Simulation summary

r2SCAN+rVV10 gives ScY3La4Te8 (R-3m) a σ_abs/V for a small spherical nanoparticle in water at λ = 400–700 nm of 21 μm²/μm³ and a σ_abs/V for a small spherical nanoparticle in water at λ = 700–1350 nm of 21 μm²/μm³.
HISS+SOC gives the (100) surface of Pt2CuGa (I4/mmm) (7.9 Å film) a vacuum work function of 4.95 eV.
r2SCAN predicts that MnCu3S4 (P-43m) has a stiffness matrix element C11 of 87.9 GPa, a stiffness matrix element C12 of 22.2 GPa and a stiffness matrix element C44 of 19.0 GPa.
r2SCAN+rVV10 predicts that Sb3SeI7 (P3m1) has a layer thickness d (between outermost atomic centres) of 3.73 angstrom, a strain ε of the layer when freed from the bulk of -0.2 %, a bulk interlayer spacing of 6.87 angstrom and a min. interlayer contact length of 4.07 angstrom.
r2SCAN predicts that Ba2Pd4Zn3Sn (P-4m2) has an average QTAIM charge of Ba of 1.27 e, an average QTAIM charge of Pd of -0.80 e, an average QTAIM charge of Zn of 0.15 e and an average QTAIM charge of Sn of 0.22 e.
HSE06+BSE predicts that ZrIn2Cl6 (P-3m1) has an electron–hole binding energy of the lowest direct excitonic state of 0.749 eV and a BSE refractive index at 589 nm of 2.353.
PET-OMat-S+D3(BJ) (machine-learned potential) predicts that TeSe3O8 (Ama2) (uniaxially strained by -2% along [010]) has a lowest q = 0 optical phonon frequency ν_opt (minus sign if imaginary) of -50.29 cm-1.
r2SCAN with HSE06 band edges gives Ge_i in Sr3GeO5 (P4/ncc) (remark: further charges may be stable) a transition level ε(−/2−) measured from the VBM of 3.94 eV.
r2SCAN gives Zr6Ru5Ir (Immm) an average interband ε₂ between 800 and 2500 nm of 33.
r2SCAN gives GaV5 (Cmmm) (remark: The state that began with all its spins parallel has lost its moments, and lies 30 meV per spin above this order in r2SCAN, which is far less than parallel spins do in the model. So its spins don't follow the model, and none of these values can be relied on) a magnon bandwidth of 473 meV and a maximum spin wave speed c_max of 110 km s⁻¹.
r2SCAN+rVV10 predicts that MnCoNiS3 (P2_1/m) has a mean atomic volume of 16.8 A^3/atom.
r2SCAN gives NbZrC2 (P4/mmm) an imaginary dielectric function ε_2 (interband only) at 0.5 eV of 14, an imaginary dielectric function ε_2 (interband only) at 0.75 eV of 13, an imaginary dielectric function ε_2 (interband only) at 1 eV of 9.2, an imaginary dielectric function ε_2 (interband only) at 1.25 eV of 7.5, an imaginary dielectric function ε_2 (interband only) at 1.5 eV of 6.5 and an imaginary dielectric function ε_2 (interband only) at 2 eV of 7.2.
r2SCAN predicts that Ga2InZr5 (I4/mcm) has an on-site magnetic moment m_In of -0.06 Bohr magnetons and an on-site magnetic moment m_Ga of -0.05 Bohr magnetons.
HSE06 predicts that chalcopyrite CuBS2 (+2.25% biaxial strain in (100), no Poisson relaxation) has a calculated smallest direct gap of 2.941 eV. In the lab, unstrained CuBS2 (I-42d) shows a band gap of 3.61 eV (powder, UV-Vis diffuse reflectance).
HSE06 predicts that CuP3O8 (C2/m) has an ε_∞ of 2.63, a refractive index of 1.62, a n_max − n_min of 0.059, a normal-incidence reflectance below the band gap of 0.056 and an electronic polarizability α_e of 12.3 Å³ per formula unit.
GW (G₀W₀@HSE06) gives Cd4Na3SbS8 (P-43m) (start: HSE06) a calculated bandgap energy of 2.25 eV.
r2SCAN predicts that HgLaSbS (R-3m) has a mean atomic volume of 29.2 A^3/atom.
SevenNet-0 (machine-learned potential) gives CuPtSr2P2 (Amm2) a mean atomic volume of 21.7 A^3/atom.
r2SCAN predicts that SnAg3Ca3 (C2/m) has a (ρλ)_max (worst transport axis) of 56.7 ×10⁻¹⁶ Ω m².
r2SCAN gives calcium tantalum oxynitride (CaTaO2N) (Pmc2_1) a hole polaron coupling constant α of 3.0 and an electron Fröhlich coupling constant of 1.8.
HSE06+SOC predicts that holes in Cu2HgSiTe3Se (Cm) has a Seebeck coefficient at room temperature and a carrier concentration of 1e+18 cm⁻³ of 359 uV/K, a Seebeck coefficient at room temperature and a carrier concentration of 1e+19 cm⁻³ of 181 uV/K, a Seebeck coefficient at room temperature and a carrier concentration of 1e+20 cm⁻³ of 83 uV/K and a Seebeck coefficient at room temperature and a carrier concentration of 1e+21 cm⁻³ of 36 uV/K.
r2SCAN predicts that amorphous lanthanum aluminum oxide (Al/(La+Al) = 0.28) (remark: a learned potential made the glass) has a static relative permittivity of 21.228.
r2SCAN shifted to the HSE06 gap gives Ge(TeO3)2 (P21/c) an optical absorption edge at 1 μm⁻¹ (direct transitions only) of 5.45 eV, a calculated absorption onset relative to the band gap of 0.07 eV, an optical absorption edge at 10 μm⁻¹ (direct transitions only) of 5.54 eV, a direct-transition absorption coefficient α(589 nm) of 0.00 per μm and an ideal solar cell efficiency η (thickness L = 0.5 μm, direct absorption) of 0.0 %.
HSE06 predicts that Ac5Ca10P4NI20 (P1) has a calculated bandgap energy of 2.80 eV.
r2SCAN+U gives Ni2Mg5O8 (Immm) a G-modulus of 113 GPa and an E-modulus of 275 GPa.
r2SCAN predicts that ZnAg2O2 (P4_32_12) has a stiffness matrix element C11 of 127 GPa, a stiffness matrix element C12 of 77.7 GPa, a stiffness matrix element C13 of 104 GPa, a stiffness matrix element C33 of 169 GPa, a stiffness matrix element C44 of 37.0 GPa and a stiffness matrix element C66 of 23.9 GPa.
LDA gives Mn2NiGaN (P4/mmm) a N(E) within ~0.2 eV of E_F of 0.582 states/eV per atom, a spin polarisation near the Fermi level of -5.71 %, a maximum local spin moment of 1.419 Bohr magnetons, a magnetocrystalline anisotropy energy (positive for an easy axis) of 0.003 meV per atom, a magnetocrystalline anisotropy energy density (positive for an easy axis) of 0.045 MJ/m³ and an orbital contribution to the magnetic moment of the most magnetic element of 0.011 Bohr magnetons.
r2SCAN+rVV10 with HSE06 band edges gives an InS(010)/trigonal La2O3(0001) heterostructure a valence band lineup (InS measured from La2O3) of 0.92 eV and a conduction band lineup (InS measured from La2O3) of -2.46 eV.
r2SCAN predicts that NiMgY4 (F-43m) has a mean atomic volume of 26.8 A^3/atom.
r2SCAN gives Al9Ni4Y11 (Cmmm) a G-modulus of 42.5 GPa, an E-modulus of 107 GPa, a Poisson's ratio σ of 0.26, a crystallographic density D_x of 4.67 g/cc, a K of 73.5 GPa and an A^U of 0.29.
HSE06 predicts that Sc2C (Pnnm) has a N(E) within ~0.2 eV of E_F of 0.255 states/eV per atom.
r2SCAN predicts that VMg3O4 (P6_3/mmc) has a G-modulus of 128 GPa and an E-modulus of 307 GPa.